Computed values

1. tetragonal Cs3AgF5 [P4/mbm]: r²SCAN ΔHf -2.40 eV/atom
2. tetragonal SrMo2Ge2C [P4/mmm]: r²SCAN optical absorption per unit volume of a small spherical particle in water between 400 and 700 nm 13 μm²/μm³, optical absorption per unit volume of a small spherical particle in water between 700 and 1350 nm 4.0 μm²/μm³
3. orthorhombic Pt4CuAl [Cmmm], (131) surface: r²SCAN surface energy per unit area 1.68 J m⁻²
4. HfVO4 [C2/m]: derived from the RPA on the spins' coupling (on r2SCAN+U's orbitals) (remark: too small to rank the orders) EFM − E_AFM for the lowest antiparallel configuration (RPA) 0.4 meV per magnetic atom
5. orthorhombic Nb2RuIrO8 [Imm2], (001) in-plane biaxial strain of +1.5%: TPSS electronic density of states near the Fermi level (within about 0.4 eV) 0.242 states/eV per atom, spin polarization near the Fermi level -31.72 %, maximum site-projected spin moment 0.634 μB
6. rhombohedral BaZnCr2O8 [R-3]: r²SCAN single-crystal elastic constant C11 111 GPa, single-crystal elastic constant C12 35.4 GPa, single-crystal elastic constant C13 38.9 GPa, single-crystal elastic constant C33 67.1 GPa, single-crystal elastic constant C44 35.9 GPa, single-crystal elastic constant C14 11.1 GPa
7. orthorhombic Mg14TiVO16 [Pmmm]: r2SCAN+U modulus of the vanadium nuclear quadrupole coupling e²Qq/h 1.35 MHz, highest nuclear quadrupole resonance frequency of vanadium 0.278 MHz
8. orthorhombic Y2ZnNiSe5 [Cmc2_1]: r2SCAN+rVV10 ΔHf -1.39 eV/atom
9. SrFe2OS2 [Pmmn]: HSE06 calculated direct band gap 2.48 eV
10. tetragonal ScZr2InC [P4/mmm]: r²SCAN average imaginary part of the interband relative permittivity (800–2500 nm) 7.4
11. LaYRh4Ge4 [P4/mmm]: r²SCAN V/N 18.1 A^3/atom
12. Li4HfS4 [I-42m]: GGA-PBEsol softest optical mode frequency at q = 0 (negative if unstable) 112.5 cm⁻¹, average ε∞ 3.976, isotropically averaged refractive index n(λ → ∞) 1.994, Δn (ne − no) -0.005
13. PbxSc1−xSe (x = 0.233) [Imm2], disordered solid solution: r2SCAN+rVV10 (remark: The cell didn't keep the structure that is given, since its atoms moved up to 3.8 Å from their sites and it was strained by 18%, so its values are those of a distorted form) ΔHf -1.56 eV/atom
14. monoclinic AgAuO2 [P2_1/c]: r²SCAN distance to the convex hull 0.0 meV atom⁻¹, crystal binding energy relative to isolated atoms 3.22 eV/atom, density 9.67 g/cc, formation enthalpy with spin-orbit coupling -0.245 eV/atom
15. Si1−xGex (x = 0.34375)/Si heterojunction on a (001) Si substrate: HSE06+SOC ΔEc (Si relative to Si0.65625Ge0.34375) -0.112 eV, ΔEv (Si0.65625Ge0.34375 relative to Si) 0.359 eV, calculated band gap Eg of Si0.65625Ge0.34375 0.875 eV, calculated band gap Eg of Si 1.12 eV
16. GaN, F(i)–F(i) complex: r²SCAN (remark: the host may rearrange around F_i–F_i(+1); F_i can rearrange into a lower defect) binding energy of the complex (isolated defects minus complex) for F(i)^0 + F(i)^1+ -> (F(i)-F(i))^1+ 3.39 eV
17. monoclinic C16H12I2MnN8 [C2/c]: r2SCAN+rVV10 ΔHf -0.02 eV/atom
18. Cu3Mg2OsO6 [C2/m]: r2SCAN+U calculated direct band gap 1.08 eV
19. hexagonal CeCuGe [P6_3/mmc], (0001) in-plane biaxial strain of +0.8%: GGA-PBEsol V/N 19.7 A^3/atom [experiment: unstrained CeCuGe (P63/mmc): volume 21.15 Å³/atom (diffraction)]
20. monoclinic Yb8Cl17 [C2/c]: r²SCAN total magnetic moment per atom 0.04 μB per atom
21. orthorhombic Ag2SeO4 [Fddd], electron carriers: r2SCAN+SOC (remark: The undoped crystal's own electrons and holes change the coefficient by 10 μV/K or more up to 10¹⁸ per cm³ at 900 K, and the second set's often at heavier doping and lower temperature too. Those values hang on the gap, and on giving electrons and holes the same relaxation time. r2SCAN usually makes a gap too narrow. HSE06 gives these bands a gap of 2.16 eV) largest ratio of power factor to scattering time at 300 K 2.5 ×10¹⁰ W/(m K² s), largest ratio of power factor to scattering time at 600 K 7.0 ×10¹⁰ W/(m K² s), largest ratio of power factor to scattering time at 900 K 13 ×10¹⁰ W/(m K² s)
22. monoclinic Ag2HgSiTeS3 [Cm]: r2SCAN+rVV10 V/N 23.7 A^3/atom
23. Pb(PF6)Br [P1]: r2SCAN shifted to the HSE06 gap static refractive index n(0) 1.73, electronic dielectric constant 3.00, 589 nm refractive index 1.78, long-wavelength refractive-index anisotropy 0.243, optical anisotropy Δn (589 nm) 0.290, νd 22
24. trigonal IrPd7Pt4 [P-3m1], 193Ir Mössbauer spectroscopy: r²SCAN iridium isomer shift referenced to metallic iridium 0.15 mm/s
25. CoAl/4H-SiC (0001) Schottky contact: r²SCAN interface energy per unit area 1.64 J m⁻²
26. Cs2ZrCl6 [Fm-3m], Cl vacancy: the study of a defect in DD-RSH-CAM (with r2SCAN+rVV10's lattice and size correction) deepest defect level from the nearest band edge (DD-RSH-CAM) 1.70 eV, DD-RSH-CAM depth of the anion-vacancy donor level below the CBM 1.70 eV
27. monoclinic Ba2ZnAsN [P2_1/m]: r2SCAN+rVV10 calculated direct band gap 0.92 eV
28. FeIF3 [P21/c]: r2SCAN+U total magnetic moment per atom 0.00 μB per atom
29. hexagonal AgIn(CO3)2 [P6_3/m]: r2SCAN+rVV10 calculated band gap 2.85 eV
30. rhombohedral UPt [R-3m], (11-20) surface, 7.1 Å thick: GGA-PBEsol average nearest-neighbour interatomic distance 2.745 Å, film thickness measured between the outermost atomic centers 5.664 Å, shortest interatomic distance 2.646 Å
31. CsRbIr2Ta2O12 [Imm2]: r²SCAN compression modulus 119 GPa
32. orthorhombic Na2Pb2(CO3)3 [Amm2]: r2SCAN shifted to the HSE06 gap+SOC static refractive index n(0) 1.79, electronic dielectric constant 3.20, 589 nm refractive index 1.83, long-wavelength refractive-index anisotropy 0.100, optical anisotropy Δn (589 nm) 0.117, νd 28